Formula & Symmetry & System & Functional & Result & experiment \\
\hline
Mo9Co7N16 & P-3m1, no. 164 & - & r2SCAN & theoretical density 8.10 g/cm^3; ΔE vs. competing phases 26 meV per atom; cohesive energy Ec 5.38 eV/atom; Fermi-level density of states 0.17 per eV per atom & - \\
Ti2Pt2BeSi & P21/m & element: Be & PET-MAD, harmonic (on a structure that the potential relaxed and DFT didn't) & lowest zone-center optical phonon frequency (MLIP, imaginary shown as negative) 85 cm-1; maximum phonon frequency at Γ from a machine-learned interatomic potential (no NAC) 544 cm-1; MLIP-predicted frequency of the softest cell-doubling mode (negative for an unstable mode) 58 cm-1; MLIP minimum phonon frequency ω_min (negative if imaginary, otherwise 0) 0 cm-1; upper limit of the phonon spectrum predicted by an ML potential 555 cm-1; average phonon frequency from a machine-learning interatomic potential 240 cm-1 & - \\
CuInSe2 with Cd impurities at 10^20.7 cm⁻³, obtained under growth conditions of T = 650 °C, anion share 1 and Cu share 0.75 & - & - & VASP (PBEsol) & log10 of the hole concentration in cm⁻³ 20.91; EA − EV 0.0386 eV; log10 of the compensating charge concentration in cm⁻³ 20.22; chemical potential excess over saturation -0.187 eV & - \\
SnAuPdSb & P3m1, no. 156 & - & r2SCAN & D(E) averaged from about 0.2 eV below to about 0.2 eV above EF 0.369 states/eV per atom; Fermi velocity averaged over the Fermi surface 9.091 10⁵ m/s; modulus of rigidity (Hill average) 29.30 GPa; modulus of elasticity (Hill average) 80.09 GPa; second-order elastic constant C11 133.6 GPa; second-order elastic constant C12 90.27 GPa & - \\
Na3O3N & Amm2, no. 38 & - & r2SCAN & theoretical density 2.25 g/cm^3; ΔE vs. competing phases 79 meV per atom; cohesive energy Ec 3.42 eV/atom & Na3O3N (anti-perovskite type, Pm-3m): density 2.2 g/cm³ (measured density) \\
zinc blende aluminum antimonide & - & - & PBEsol & modulus of rigidity (Hill average) 28.78 GPa; modulus of elasticity (Hill average) 73.30 GPa; second-order elastic constant C11 80.52 GPa; second-order elastic constant C12 40.59 GPa; second-order elastic constant C44 36.78 GPa; largest normal-mode wavenumber at the simulation cell's Brillouin-zone center 336.0 cm-1 & shear modulus 32.5 GPa (isotropic average), Young's modulus 83 GPa (polycrystal, 298 K), C11 89.4 GPa (ZnS type, single crystal, adiabatic), C12 43.41 GPa (zinc blende, 300 K), C44 41.5 GPa (single crystal, 298 K, adiabatic) \\
TiNiCuAl & F-43m & - & PBE & formation enthalpy -0.48 eV/atom & - \\
AgI & Fm-3m & - & r2SCAN & formation enthalpy -0.27 eV/atom & AgI (P63mc): formation enthalpy -62 kJ/mol (at 298 K, from a thermochemical table) \\
V4NaO8 & Pm, no. 6 & - & r2SCAN+U & theoretical density 4.33 g/cm^3 & - \\
Cs8O & Fm-3m, no. 225 & - & r2SCAN & magnetic moment per atom 0.00 μB per atom & - \\
K2SeBr2Cl4 & I4/m, no. 87 & - & r2SCAN, of the electrons alone, at long wavelengths & birefringence Δn 0.135; refractive index n 1.948 & - \\
zinc blende indium phosphide & F-43m, no. 216 & pressure: 6 GPa & PW91 & reciprocal of the direction-averaged inverse hole effective mass 0.164 m_0 & InP (F-43m) at ambient pressure: hole mass 0.6 m_e (300 K) \\